First-principles data

Cs3LiSn4 in P-4m2, start: r²SCAN
functional: G0W0@r2SCAN
lowest direct Eg^QP (G0W0 from r2SCAN): 1.19 eV
energy difference between the lowest direct and fundamental quasiparticle gaps (G₀W₀, r²SCAN starting point): 0.17 eV

rock-salt magnesium monosulfide
functional: G0W0@r2SCAN
lowest direct Eg^QP (G0W0 from r2SCAN): 5.77 eV
energy difference between the lowest direct and fundamental quasiparticle gaps (G₀W₀, r²SCAN starting point): 0.92 eV

scandium oxide bromide in No. 59
functional: G0W0@r2SCAN
lowest direct Eg^QP (G0W0 from r2SCAN): 6.31 eV
energy difference between the lowest direct and fundamental quasiparticle gaps (G₀W₀, r²SCAN starting point): 0.00 eV

GaS in R-3m
functional: G0W0@r2SCAN
lowest direct Eg^QP (G0W0 from r2SCAN): 2.91 eV
energy difference between the lowest direct and fundamental quasiparticle gaps (G₀W₀, r²SCAN starting point): 0.13 eV
observed: GaS (3-layer polytype, R-3m): band gap 2.55 eV (film, room-temperature photoluminescence)